Calculated properties

SrBi2Ta2O9 (No. 41), Bi monovacancy (VBi) / r²SCAN with HSE06 band edges (remark: By its imaginary polar vibration the perfect crystal would distort at 0 K, and these numbers are for the undistorted form) / E(2+/+) - E_VBM: 0.97 eV / E_CBM - E(2+/+): 2.72 eV / E(+/3-) - E_VBM: 1.58 eV / E_CBM - E(+/3-): 2.12 eV
Na4TiO4 (No. 2), electron transport / r²SCAN with spin–orbit coupling / thermopower S with 1e+18 carriers/cm³ at 300 K: -433 uV/K / thermopower S with 1e+19 carriers/cm³ at 300 K: -240 uV/K / thermopower S with 1e+20 carriers/cm³ at 300 K: -83 uV/K
C45H27EuO6(01-1) surface (No. 1), H (out of H3C) termination above H, C, C (out of 3 C), H, HC (out of H2C) and HC / r²SCAN+rVV10 / electron work function: 4.24 eV
YAlO3 (Pnma), (100) surface / r2SCAN (remark: about 0.3 eV less on a face of like energy) / surface semilocal EA: 0.79 eV / depth of the valence band maximum below the vacuum level in semilocal DFT: 7.05 eV
Au6AlBi (No. 123) / r2SCAN / intensity reflection coefficient at 450 nm: 62 % / intensity reflection coefficient at 550 nm: 68 % / intensity reflection coefficient at 633 nm: 74 % / intensity reflection coefficient at 650 nm: 74 %
LaMo2O6 (No. 4) / r²SCAN+U / G: 46 GPa / Young's modulus (Y): 124 GPa
CsPrP4O12 (P21) / r²SCAN shifted to the HSE06 gap / zero-frequency electronic refractive index: 1.56 / high-frequency dielectric constant: 2.44 / n at 589 nm: 1.57 / optical birefringence (λ → ∞): 0.009 / Δn(589 nm): 0.009 / constringence: 75
PaReAl2 (No. 11) / r2SCAN / abs. cross section per particle volume (small sphere in water, 400–700 nm): 11 μm²/μm³ / abs. cross section per particle volume (small sphere in water, 700–1350 nm): 3.9 μm²/μm³
Li2BeSiO4 (Pc) / r2SCAN / highest lattice vibrational frequency: 1068 cm^-1 / ω_LO,max at Γ: 1068 cm^-1 / average phonon frequency ⟨ω⟩: 528 cm^-1 / Debye temperature from the mean phonon frequency: 1012 K / largest phonon DOS gap: 70 cm^-1 / ZPVE: 98.1 meV per atom
Fm-3m NbN(100) on P212121 BeO2H2(001) / r²SCAN+rVV10 with HSE06 band edges (remark: this method failed a lab check: a barrier's change between two metals on one substrate) / Schottky barrier Φ_n: 1.57 eV / Schottky barrier Φ_p: 6.03 eV
Hf4NiCu (P4/mmm) / r2SCAN / mean atomic volume: 18.1 A^3/atom
D011 NiAl3, Ag substituting for Ni (AgNi), site fraction 1/8 / PET-OMat-S (machine-learned potential) / substitutional energy: 1.94 eV
Ba6IrPtAg2 (No. 146) / r2SCAN / d_NN(Ba–Ir): 3.04 Å / d_NN(Ba–Pt): 3.14 Å / d_NN(Ba–Ag): 3.38 Å
Fd-3m TiW(110) [bcc (110)] on F-43m BeSe(110) / r²SCAN+rVV10 / shortest film–substrate distance: 2.41 Å / interface dipole: 0.42 eV
CuSO4 (P21/m) / r²SCAN+rVV10 / effective hole mass for density of states calculations: 7.1 mₑ / valence band effective density of states N_v at 300 K: 4.8e+20 per cm³ / energy offset ΔE to the next same-spin valence band: 0.00 eV
chalcopyrite BeSiN2 / LDA (VWN) / calculated energy band gap: 3.49 eV
ZrO2 (100) (Pca2_1) covered by Cu (100) (Fm-3m) / r²SCAN+rVV10 with HSE06 band edges (remark: this method failed a lab check: a barrier's change between two metals on one substrate) / Schottky barrier Φ_n: 1.34 eV / Schottky barrier Φ_p: 4.16 eV; vs experiment: Cu on ZrO2: Schottky barrier for electrons 3.25 eV (ALD film on (100) Si, internal photoemission)
monazite-type BiPO4 / r2SCAN / equilibrium crystal shape (ECS) elongation: 1.358 / flatness of the Wulff construction: 1.24 / fraction of the Wulff shape covered by the predominant {hkl} family: 27 % / average surface energy γ_avg of the Wulff particle: 0.51 J m⁻² / E_form (5 nm NP): -2.035 eV/atom
NiAuAs4 (No. 14) / r2SCAN / mean Ni Bader volume: 11.9 Å^3 / mean Au Bader volume: 20.0 Å^3 / mean As Bader volume: 18.9 Å^3
C6H18Cl2N2O2 (No. 2) / HSE06 / calculated minimum direct band gap: 6.90 eV / calculated E_g^SOC: 6.84 eV
LaFe2Ga2C (No. 123) / r2SCAN (remark: metallic, and in good metals electrons carry most of the heat) / Pugh ratio (K/G): 1.45 / longitudinal wave velocity: 5.55 km/s / transverse elastic wave velocity v_t: 3.33 km/s / mean sound speed: 3.68 km/s / Debye characteristic temperature: 442 K / theoretical minimum κ_L: 1.1 W/m·K
Ba2Fe(BO3)2 (No. 2) / r²SCAN+U / maximum spin moment within an atomic sphere: 3.45 Bohr magnetons
CoMn (Pm-3m) / LAK (remark: doubtful) / E_form: -0.08 eV/atom
BiMnO3 (Pnma) / r²SCAN+U / K_0: 150 GPa
Ca2PdO4 (Cmmm) / PBEsol / K_0: 103 GPa
Ga2Al3Sb5 (Cm) / SevenNet-l3i5 (machine-learned potential) / mean atomic volume: 30.0 A^3/atom
C15H18O3 (No. 5) / r²SCAN+rVV10 / m*_h,b: 2.0 mₑ / m_h* (13° from a): 31 mₑ
Rb2NaZrOF5 (No. 107) / r²SCAN+D3(BJ)-ATM / E_form: -3.40 eV/atom
SrAg7Zn5 (No. 44) / r2SCAN / ⟨q_Bader⟩(Sr): 1.39 e / ⟨q_Bader⟩(Ag): -0.26 e / ⟨q_Bader⟩(Zn): 0.09 e
SrCuSF (No. 129) / HSE06 / calculated minimum direct band gap: 2.88 eV / calculated E_g^SOC: 2.86 eV; vs experiment: band gap 3.1 eV
C8H13F2N3O3S (P21) / r²SCAN+rVV10 / effective electron mass at 2° to the a direction: 2.3 mₑ / electron mass 2° off the ab-plane normal: 48 mₑ
Ca5Sn2As6 (No. 55), small hole polaron / r²SCAN+rVV10 (remark: no self-trapped carrier was found) / self-trapping energy E_ST: 0.00 eV